Task: estimate the r2SCAN with HSE06 band edges result for a H interstitial in monoclinic ZnWO4 (remark: further charges may be stable).
Answer: trap level E_t − E_v (+/0) 3.92 eV and trap depth E_c − E_t (+/0) 0.47 eV

Q: What does HSE06 hybrid DFT give for the vacancy-Ge pair (Va(O)–Ge(Y)) in cubic Y2O3 (Ia-3, #206)?
A: The trap level E_t − E_v (2−/3−) is 5.04 eV and the trap depth E_c − E_t (2−/3−) is 0.62 eV.

Q: What does TM give for rhombohedral CrCoF6 (R-3, #148) (remark: doubtful: it includes the strain energy of another functional's geometry)?
A: The formation energy per atom is -2.35 eV/atom.

Q: What does r2SCAN meta-GGA give for rhombohedral Y2BiSb (R-3m, #166)?
A: The electron-phonon coupling parameter λ_ep is 0.10, the percentage of the electron-phonon coupling constant λ from the three lowest branches is 24 %, the superconducting transition temperature is 0.00 K, the T_c^aniso is 0.00 K, the phonon-enhanced Sommerfeld coefficient is 1.1 mJ/(K² mol of formula units) and the sum of the spin-up and spin-down DOS at the Fermi energy is 0.11 per eV per atom.

Q: What does r2SCAN meta-GGA give for orthorhombic Ca2NiPd2 (Immm, #71)?
A: The volume is 20.1 Å³/atom.

Task: estimate the r2SCAN meta-GGA result for rhombohedral SrMgC2O6 (R-3, #148) (+1% biaxial strain parallel to (0001)).
Answer: lowest zone-center optical phonon frequency (negative if imaginary) 87.64 1/cm, average high-frequency dielectric constant 2.612, polarization-averaged long-wavelength refractive index 1.616 and signed birefringence (n_ε − n_ω) -0.171

Task: estimate the r2SCAN meta-GGA result for the (0001) surface of YScO3 (R-3) (ending in Y over 3 O).
Answer: computed surface band gap 3.17 eV

Task: estimate the r2SCAN meta-GGA result for monoclinic BaSrBi2S5 (Cm, #8) ([100], [010] shear strain component = +1.2%).
Answer: lowest zone-center optical phonon frequency (negative if imaginary) 50.27 1/cm, average high-frequency dielectric constant 8.318 and polarization-averaged long-wavelength refractive index 2.884

Task: estimate the HSE06 hybrid DFT result for orthorhombic ScGa3InN5 (Imm2, #44).
Answer: largest normal-mode wavenumber at the simulation cell's Brillouin-zone center 682.4 1/cm

Q: What does optB88-vdW give for trigonal HfSeTe (P-3m1, #164)?
A: The lowest zone-center optical phonon frequency (negative if imaginary) is 12.90 1/cm.

Task: estimate the HSE06+D3(BJ) result for monoclinic AgAuS2 (C2/m, #12) (remark: doubtful).
Answer: computed E_g^dir 1.585 eV

Q: What does HSE06 + SOC give for p-type carriers in orthorhombic SrYCuTe2S (Cmcm, #63)?
A: The maximum PF/τ at 300 K is 7.6 ×10¹⁰ W/(m K² s), the maximum PF/τ at 600 K is 18 ×10¹⁰ W/(m K² s) and the maximum PF/τ at 900 K is 28 ×10¹⁰ W/(m K² s).

Task: estimate the r2SCAN + SOC result for HfOSe (P213).
Answer: split-off energy Δ_so 0.46 eV, spin splitting of the valence band 0.00 meV and spin splitting of the conduction band 87 meV

Q: What does r2SCAN with HSE06 band edges give for W vacancy in In6WO12 (R-3)?
A: The trap level E_t − E_v (4+/3+) is 1.33 eV, the trap depth E_c − E_t (4+/3+) is 2.37 eV, the trap level E_t − E_v (−/2−) is 2.33 eV and the trap depth E_c − E_t (−/2−) is 1.36 eV.

Q: What does r2SCAN+rVV10 give for ZrTeSeS (P21/m)?
A: The N(E_F) including spin-orbit coupling is 0.05 per eV per atom.

Task: estimate the r2SCAN meta-GGA result for orthorhombic TaNi2Ir (Cmcm, #63).
Answer: worst-axis ρ_0λ 61.3 ×10⁻¹⁶ Ω m²

Q: What does AK13 give for HfSi3C4 (P-4m2)?
A: The electron effective mass is 0.40 m₀.

Task: estimate the r2SCAN meta-GGA result for trigonal Ru2Rh2Pt (P-3m1, #164).
Answer: computed VBM–CBM gap 0.00 eV

Q: What does r2SCAN meta-GGA give for monoclinic UFeAs (C2/m, #12)?
A: The average U Bader charge is 1.31 e, the average Fe Bader charge is -0.19 e and the average As Bader charge is -1.12 e.

Task: estimate the WC result for an orthorhombic CdZnS2(010) slab (Pna21, #33) (film thickness 11.9 Å).
Answer: surface electron affinity χ 4.22 eV

Q: What does r2SCAN+U give for RbCr2F7 (P2/m)?
A: The formation energy per atom is -3.04 eV/atom.

Task: estimate the r2SCAN meta-GGA result for Ta8W2Mo (C2/m).
Answer: mean Bader basin volume V_Bader of Ta 16.6 Å3, mean Bader basin volume V_Bader of W 19.8 Å3 and mean Bader basin volume V_Bader of Mo 18.4 Å3

Task: estimate the r2SCAN meta-GGA result for monoclinic Mg4RhAu (C2/m, #12).
Answer: formation energy per atom -0.43 eV/atom

Task: estimate the r2SCAN meta-GGA result for monoclinic La2Zn2Ga (C2/m, #12).
Answer: volume 24.5 Å³/atom

Q: What does TPSS give for vacancy-ordered double perovskite Cs2PtCl6 (Fm-3m) (at 4 GPa)?
A: The volume is 25.9 Å³/atom.
When Cs2PtCl6 (Fm-3m) at ambient pressure is measured, the volume is 29.35 Å³/atom (diffraction).

Task: estimate the r2SCAN meta-GGA result for hexagonal Ca2MgCu3 (P63/mmc, #194).
Answer: worst-axis ρ_0λ 13.2 ×10⁻¹⁶ Ω m²

Q: What does r2SCAN meta-GGA give for hexagonal ScCo6Ge6 (P-62m, #189)?
A: The occupation n_3d per Sc atom is 2.0, the occupied Sc 3d band center relative to the Fermi level is -2.98 eV, the occupation n_3d per Co atom is 8.0, the occupied Co 3d band center relative to the Fermi level is -1.93 eV, the occupation n_4s per Ge atom is 1.4 and the occupied Ge 4s band center relative to the Fermi level is -9.39 eV.

Task: estimate the r2SCAN+rVV10 with HSE06 band edges result for a tetragonal Ni3P(101) contact on tetragonal MgTa2O6(100) (remark: this method failed a lab check: a barrier's change between two metals on one substrate).
Answer: electron Schottky barrier 0.972 eV and hole Schottky barrier 3.47 eV

Q: What does HSE06 hybrid DFT give for F on O's site in amorphous Ga2O3 (mean over sites) (remark: this method failed its lab check; a learned potential made the glass; often metastable)?
A: The trap level E_t − E_v (+/−) is 4.06 eV and the trap depth E_c − E_t (+/−) is -0.28 eV.

Q: What does r2SCAN meta-GGA give for tetragonal PdPtAuZn (P4mm, #99)?
A: The bulk modulus B is 181 GPa.

Task: estimate the r2SCAN + SOC result for BaIn2P2 (P21/m) (remark: The undoped crystal's own electrons and holes change the coefficient by 10 μV/K or more up to 10¹⁹ per cm³ at 900 K, and the second set's often at heavier doping and lower temperature too. Those values hang on the gap, and on giving electrons and holes the same relaxation time. r2SCAN usually makes a gap too narrow. HSE06 gives these bands a gap of 0.96 eV).
Answer: intrinsic Seebeck coefficient along the direction of highest electrical conductivity at 600 K -491 uV/K, intrinsic Seebeck coefficient along the direction of highest electrical conductivity at 900 K -356 uV/K, Seebeck coefficient α without doping (second most conductive axis, T = 600 K) 36 uV/K, Seebeck coefficient α without doping (second most conductive axis, T = 900 K) 158 uV/K, intrinsic thermopower along the third most conductive direction at 600 K 611 uV/K and intrinsic thermopower along the third most conductive direction at 900 K 415 uV/K

Task: estimate the r2SCAN meta-GGA result for trigonal Ti2NH (P3m1, #156).
Answer: formation energy per atom -1.31 eV/atom